MACE-MPA-0 (machine-learned potential) run on cubic intermetallic BaAlZn2 in Fm-3m finished: lowest zone-center optical phonon frequency (negative if imaginary) = 86.39 cm-1
r²SCAN+rVV10 run on monoclinic SI2O6 in C2/c finished: highest lattice vibrational frequency = 1148 cm-1, frequency of the uppermost LO branch as q → 0 = 1148 cm-1
r²SCAN+rVV10 run on BPS4 in P222 finished: compression modulus = 21 GPa
DFT (r2SCAN) run on tetragonal FeHgAsO in P4/nmm finished: magnetic moment = 0.00 μB per atom
r²SCAN+D4 run on monoclinic CsRbAs2H2 in Cm finished: mixing energy relative to CsAsH and RbAsH in the C2/m structure = 5.767 meV atom⁻¹
r²SCAN+rVV10 run on amorphous Si0.66Al0.22Ca0.12O1.77 (remark: a learned potential made the glass; the cells have voids) finished: density ρ = 2.46 g/cc
r²SCAN+rVV10 with HSE06 band edges run on tetragonal Mg4TeSe2S in P-4m2, Tm dopant on a Mg site (Tm_{Mg}), 2g site at (0, 0.5, 0.61) (remark: further charges may be stable; 4f levels left out) finished: (+/0) defect level above the top of the valence band = 2.28 eV, (+/0) defect level below the bottom of the conduction band = 0.58 eV
DFT (r2SCAN) run on orthorhombic BiNbO4 (bismuth niobium oxide) in Cmc21 (remark: has imaginary modes; without LO-TO splitting) finished: highest phonon wavenumber at q = 0 (without LO–TO splitting) = 876 cm-1; vs observed: BiNbO4 (Pnna): highest zone-centre phonon 894 cm⁻¹ (powder, Raman scattering at room temperature)
hybrid DFT (HSE06) run on orthorhombic La3CuGe3 (lanthanum copper germanide) in Imm2 finished: computed Eg = 0.00 eV
DFT (r2SCAN) run on hexagonal Zr4ZnAlN2 (zirconium zinc aluminum nitride) in P-6m2 finished: (ρλ)_max (worst transport axis) = 30.5 ×10⁻¹⁶ Ω m²
DFT (r2SCAN) run on orthorhombic intermetallic Mg6PtCu2 in Immm finished: optical reflectivity R at 450 nm = 72 %, optical reflectivity R at 550 nm = 78 %, optical reflectivity R at 633 nm = 80 %, optical reflectivity R at 650 nm = 80 %
DFT (LDA) run on orthorhombic TiVC (titanium vanadium carbide) in Pmn21 finished: average volume per atom = 11.5 A^3/atom